Calculated properties

Within DFT (r2SCAN), V$_{2}$O$_{3}$(SO$_{4}$)$_{2}$ in P2$_{1}$/c, monoclinic is found to have an electron effective mass along [101] of 13 m0, a b-axis electron effective mass of 23 m0 and an effective electron mass at 2° to the [10$\bar{1}$] direction of 37 m0.
Within DFT (r2SCAN), tuite (tricalcium phosphate) is found to have a cell volume per atom of 11 A^3/atom. When it is measured, the volume is 11.42 Å³/atom (diffraction).
The (110) surface of Ba2Sn3O8 in C2/m (11.4 Å film) was studied in DFT (PBEsol), where its surface electron affinity (EA) equals 3.0 eV.
Within DFT (r2SCAN), the (321) face of Y$_{4}$Rh$_{3}$ intermetallic in I$\bar{4}$3d, cubic is found to have a surface energy of 1.2 J/m^2.